Laboratory data

Experiments find that NpSe (Fm-3m, Z = 4, 300 K) has a cell volume of 196 Å³.
Experiments find that Y3Ni4B4C3 (I4/mmm, 28 atoms per cell, diffraction) has a cell volume of 325 Å³.
Experiment gives YH9C5N2O8 (C2221, Z = 4, 296 K, diffraction) a cell volume of 1040 Å³.
Experiment gives LaMg (Pm-3m, 2 atoms per cell, diffraction) a cell volume of 62 Å³.
Experiment gives GaN (wurtzite, P63mc, Z = 2, 298 K) a cell volume of 46 Å³.
Experiment gives Bi14PdBr16 (P-1, 31 atoms per cell, diffraction) a cell volume of 1090 Å³.
Experiment gives KNdTe4 (P4/nbm, Z = 2, diffraction) a cell volume of 417 Å³.
Experiment gives ErCuSi (P63/mmc, 6 atoms per cell, diffraction) a cell volume of 108 Å³.
Experiment gives CO2 (dry ice, cubic, Pa-3, 12 atoms per cell, single crystal) a cell volume of 176 Å³.
Experiments find that SrCr10O15 (Cmce, 104 atoms per cell, diffraction) has a cell volume of 1060 Å³.
Experiment gives Sr3Y2Ge3O12 (garnet, Ia-3d, Z = 8) a cell volume of 2240 Å³.
Experiments find that YAuPb (MgAgAs type, F-43m, Z = 4, X-ray powder diffraction) has a cell volume of 305 Å³.